Calculated properties

At the HSE06 hybrid DFT level, tetragonal tin monoxide shows a calculated band gap of 0.27 eV. In the lab, it shows a band gap of 0.7 eV.
According to GGA-PBE, cementite-type triiron boride has a ρ_calc of 7.55 g/cm3, a formation energy with respect to competing phases of 19 meV/atom, an atomization energy per atom of 5.46 eV/atom and an electronic density of states at the Fermi level N(EF) of 0.79 per eV per atom. Experimentally, Fe3B (tetragonal, I-4) has a density of 7.3 g/cm³ (theoretical density).